DFT results

15R-ZnS; r²SCAN; constant-volume heat capacity (Cv, 50 K) 11.6 J/(mol K); constant-volume heat capacity (Cv, 100 K) 25.4 J/(mol K); constant-volume heat capacity (Cv, 200 K) 40.0 J/(mol K); constant-volume heat capacity (Cv, 298 K) 45.0 J/(mol K); constant-volume heat capacity (Cv, 600 K) 48.6 J/(mol K); constant-volume heat capacity (Cv, 1000 K) 49.4 J/(mol K); vs lab value: ZnS (F-43m): heat capacity = 46 J/(mol K) (298.15 K, evaluated table of thermochemical data)
Be1 Cl4 Li2 (space group Pnma); r²SCAN; constant-volume heat capacity (Cv, 50 K) 36.4 J/(mol K); constant-volume heat capacity (Cv, 100 K) 88.9 J/(mol K); constant-volume heat capacity (Cv, 200 K) 135.8 J/(mol K); constant-volume heat capacity (Cv, 298 K) 153.3 J/(mol K); constant-volume heat capacity (Cv, 600 K) 168.7 J/(mol K); constant-volume heat capacity (Cv, 1000 K) 172.2 J/(mol K)